First-principles data

DFT (r2SCAN) gives Ca<sub>3</sub>ZnIn<sub>12</sub> (P4/mmm) a plasma frequency of 5.84 eV, a rms Fermi velocity of 8.90 ×10⁵ m/s, a resistivity times mean free path of 13.7 ×10⁻¹⁶ Ω m², a lowest plasma frequency of 4.41 eV, a highest plasma frequency of 6.43 eV and a resistivity times mean free path along best axis of 11.6 ×10⁻¹⁶ Ω m².

hybrid DFT (HSE06) predicts that the Te 3d5/2 core level of ditellurium pentoxide (P2<sub>1</sub>) has a binding energy from the valence band top of 571.18 eV.

DFT (r2SCAN) gives Zn<sub>3</sub>MnSe<sub>4</sub> (I-42m) (at 600 K) a lattice thermal conductivity of 5.6 W/(m K), an isotopically pure lattice thermal conductivity of 5.7 W/(m K), a lattice thermal conductivity in 100 nm grains of 3.3 W/(m K), a lattice thermal diffusivity of 3.2 mm²/s, an isochoric heat capacity of 1.75 MJ/(m³ K) and a heat capacity weighted anharmonic linewidth percent of frequency of 2.9.

DFT (r2SCAN) predicts that YSGG (100) (Ia-3d) has a surface energy of 1.61 J/m².

DFT (r2SCAN) gives CsAlP<sub>2</sub>O<sub>7</sub> (P2<sub>1</sub>/c) an electrons per atom (filled shells, Cs 5p) of 5.9, a band centre from the valence band top (filled shells, Cs 5p) of -5.91 eV, an electrons per atom (filled shells, Al 3p) of 0.8, a band centre from the valence band top (filled shells, Al 3p) of -5.79 eV, an electrons per atom (filled shells, P 3p) of 1.1 and a band centre from the valence band top (filled shells, P 3p) of -5.51 eV.

HSE06+SOC gives electrons in α-PbO2-type magnesium fluoride a Seebeck coefficient at 600 K (doping 1e+18 per cm³) of -501 μV/K, a Seebeck coefficient at 600 K (doping 1e+19 per cm³) of -305 μV/K and a Seebeck coefficient at 600 K (doping 1e+20 per cm³) of -129 μV/K.

DFT (r2SCAN) predicts that NiRh<sub>5</sub>Pt<sub>4</sub> (P4/mmm) has a sizes of spin moments (with spin-orbit coupling, Ni) of 0.90 μB and a net spin moment (with spin-orbit coupling) of 0.98 μB per formula unit.

r2SCAN+U+rVV10 shifted to the HSE06 gap gives Cs<sub>2</sub>CdCrCl<sub>6</sub> (I4/mmm) a refractive index at 589 nm (across c) of 1.85 and a refractive index at 589 nm (along c) of 2.05.

the study of a defect in HSE06 (with r2SCAN's lattice and size correction) predicts that a tungsten substitutional on cadmium (W<sub>Cd</sub>) in CdZn<sub>2</sub>S<sub>3</sub> (Cc) has a defect's donor level by HSE06, below the conduction-band bottom of 0.48 eV and a defect's deepest level by HSE06, from the nearer band edge of 1.22 eV.

r2SCAN with HSE06 band edges gives N vacancy in Sr2CaBN3 (P4/mmm) (site 1a at 0 0 0, in the growth that favours it most) (remark: further charges may be stable) a formation energy with Fermi level at valence band top (charge +3) of -2.34 eV, a formation energy with Fermi level at valence band top (charge +2) of -1.98 eV, a formation energy with Fermi level at valence band top (charge +1) of -0.66 eV and a formation energy with Fermi level at valence band top (charge 0) of 1.03 eV.

r2SCAN+DMFT at 600 K with a fixed double counting predicts that NiPd<sub>5</sub>Se (P4/mmm) (double counting: fixed, bands: r2scan, kelvin: 600) has a magnetic ions' share of the states at the poorer edge of the gap by DMFT, taken as 0 if there is no gap or a wide band sets it of 0.00 %.

DFT (r2SCAN) predicts that cubic yttria has a lattice constant a of 10.610 Å. Measurements on it find a = 10.61 Å (cubic bixbyite, ceramic, 300 K, XRD).

DFT (r2SCAN) predicts that Ta<sub>3</sub>Mo<sub>2</sub> (R-3m) has a nearest neighbours (Ta–Mo) of 2.74 Å.

DFT (r2SCAN) gives dittmarite-type KMgPO<sub>4</sub>·H<sub>2</sub>O a mean Bader charge (K) of 0.88 e, a mean Bader charge (Mg) of 1.77 e, a mean Bader charge (H) of 0.63 e, a mean Bader charge (P) of 3.86 e and a mean Bader charge (O) of -1.55 e.

rVV10 predicts that Ta2Se (P4/nmm) has a lowest optical phonon at the zone centre (negative if imaginary) of 43.42 cm⁻¹.

r2SCAN+rVV10 gives amorphous silicon boron zinc oxide (Si<sub>0.51</sub>B<sub>0.25</sub>Zn<sub>0.24</sub>O<sub>1.635</sub>) (remark: a learned potential made the glass; the cells have voids) a longitudinal speed of sound of 4.71 km/s and a transverse speed of sound of 2.72 km/s.